Computed values

With r2SCAN, we obtain for LaYCu2Si2 in P-3m1 a unit cell dimension a of 4.164 Å, a unit-cell parameter c of 7.981 Å, a ρ of 5.697 g/cm^3 and a mean nearest-neighbor separation of 2.640 Å.
With r2SCAN, we obtain for substitutional copper on the gold site in Sc5Co2Au in No. 69 (1-in-4 replacement) a unit cell dimension a of 9.669 Å, a b-axis length of 9.689 Å, a unit-cell parameter c of 12.82 Å, an average bond length at the dopant site (10 nearest neighbors) of 2.950 Å and a change in cell volume per atom of -0.794 %.
Calculations on RbUO3Cl in No. 11 (+2% [100] uniaxial strain) with r2SCAN yield a unit cell dimension a of 7.550 Å, a b-axis length of 4.108 Å, a unit-cell parameter c of 8.577 Å, a ρ of 5.252 g/cm^3, a mean nearest-neighbor separation of 2.255 Å and a shortest Rb nearest-neighbour distance of 2.891 Å. Measurements on RbUO3Cl (P21/m) find a = 7.36, b = 4.113, c = 8.556 Å (single crystal, 296 K, single-crystal X-ray diffraction, on the paper's own axes).
Calculations on silver hexafluoroantimonate (AgSbF6) in No. 148 (external pressure of 3 GPa) with PBEsol yield a unit cell dimension a of 5.132 Å, a unit-cell parameter c of 14.88 Å, a ρ of 5.042 g/cm^3, a mean nearest-neighbor separation of 1.967 Å, a shortest F nearest-neighbour distance of 1.907 Å and a distance from F to its farthest first-shell neighbor of 1.907 Å. Experimentally, AgSbF6 (KSbF6 type, cubic, Ia-3) at ambient pressure has a density of 4.75 g/cm³ (pycnometry).
With r2SCAN, we obtain for BaBi2O6 in P-31m a unit cell dimension a of 5.606 Å, a unit-cell parameter c of 5.779 Å, a ρ of 6.875 g/cm^3 and a mean nearest-neighbor separation of 2.183 Å. As measured, it has a = 5.575, c = 5.738 Å (synchrotron powder XRD).
With r2SCAN, we obtain for Sr2SnO4 in P21/c (+1.6% uniaxial strain along [010]) a unit cell dimension a of 6.112 Å, a b-axis length of 7.602 Å, a unit-cell parameter c of 11.05 Å, a ρ of 5.103 g/cm^3, a mean nearest-neighbor separation of 2.114 Å and a shortest O nearest-neighbour distance of 1.945 Å.
With HSE06, we obtain for ZnAl4As4Se in No. 160 a unit cell dimension a of 4.021 Å, a unit-cell parameter c of 49.25 Å, a ρ of 3.988 g/cm^3, a mean nearest-neighbor separation of 2.441 Å and a shortest interatomic distance d_min of 2.416 Å.
With r2SCAN+D3(BJ), we obtain for ZrTi2SnSe8 in No. 12 a unit cell dimension a of 12.86 Å, a b-axis length of 7.378 Å, a unit-cell parameter c of 6.080 Å, a ρ of 5.396 g/cm^3, a mean nearest-neighbor separation of 2.593 Å and a lattice parameter β (conventional cell) of 90.44 degrees.
With HSE06, we obtain for YScO4 in No. 8 (external pressure of 6 GPa) a unit cell dimension a of 6.621 Å, a b-axis length of 3.504 Å, a unit-cell parameter c of 5.870 Å, a ρ of 4.853 g/cm^3, a mean nearest-neighbor separation of 1.892 Å and a shortest Y nearest-neighbour distance of 2.179 Å.
Calculations on Y2GaAl4Si in No. 38 ((001) plane strained biaxially by +1.5%) with r2SCAN yield a unit cell dimension a of 4.622 Å, a b-axis length of 6.200 Å, a unit-cell parameter c of 10.76 Å, a ρ of 4.130 g/cm^3, a mean nearest-neighbor separation of 2.748 Å and a shortest Al nearest-neighbour distance of 2.593 Å.
With r2SCAN, we obtain for Hf2TiPt9 in No. 164 a unit cell dimension a of 5.630 Å, a unit-cell parameter c of 6.888 Å, a ρ of 18.97 g/cm^3, a mean nearest-neighbor separation of 2.793 Å, a shortest Hf nearest-neighbour distance of 2.816 Å and a distance from Hf to its farthest first-shell neighbor of 2.829 Å.
Calculations on Cs2HgSn3S8 in No. 19 with vdW-DF3-opt2 yield a unit cell dimension a of 7.670 Å, a b-axis length of 12.097 Å and a unit-cell parameter c of 18.032 Å. As measured, Cs2HgSn3S8 (P212121) has a = 7.667, b = 12.341, c = 17.901 Å (293 K, diffraction, on the paper's own axes).